compound, source, cell volume [Å³]
"Si3N4 (α, P31c, Z = 4)", measured, 292
"MnS (β, zinc blende, F-43m, 8 atoms per cell, 298 K)", measured, 176
"SmBrO (P4/nmm, Z = 2, diffraction)", measured, 123
"C6H13PO3Se (Cc, Z = 4, 150 K, diffraction)", measured, 980
"ThFe4P12 (Im-3, Z = 2, diffraction)", measured, 474
"K2NaCuF6 (cubic elpasolite, Fm-3m, Z = 4)", measured, 552
"NH4H2PO4 (I-42d, 48 atoms per cell)", measured, 425
"TlI (CsCl type, Pm-3m, 2 atoms per cell)", measured, 74
"RbPO3 (P21/c, 20 atoms per cell, diffraction)", measured, 330
"NaC4ON5H2 (P21/c, Z = 4, 200 K, diffraction)", measured, 718
"Cs9Mg6C8O24F5 (Pmn21, 104 atoms per cell, 296 K, diffraction)", measured, 1710
"Ca3Al2Ge3O12 (garnet, Ia-3d, Z = 8, X-ray powder diffraction)", measured, 1780
"CdMo6Se8 (rhombohedral, R-3, Z = 3, hexagonal axes)", measured, 927
"PdO (P42/mmc, 4 atoms per cell)", measured, 50
"Tl2NaRhF6 (elpasolite, Fm-3m, Z = 4, powder)", measured, 620
"HfPt (Pm-3m, 2 atoms per cell, diffraction)", measured, 34
"NaUF6 (Fm-3m, 32 atoms per cell)", measured, 638
"Zn4B6SeO12 (I-43m, 46 atoms per cell, 140 K, diffraction)", measured, 453
"CuZr2 (C11b, I4/mmm, Z = 2)", measured, 116
"LiAl (Fd-3m, Z = 8, 300 K)", measured, 258
"PH5NO3 (Pccn, Z = 8, 210 K, diffraction)", measured, 779
"EuFe2As2 (ThCr2Si2-type tetragonal, I4/mmm, 10 atoms per cell, single crystal, powder x-ray diffraction)", measured, 185
"CuCl (zincblende, F-43m, Z = 4, 298 K)", measured, 158
"MgCNi3 (cubic antiperovskite, Pm-3m, 5 atoms per cell, powder)", measured, 55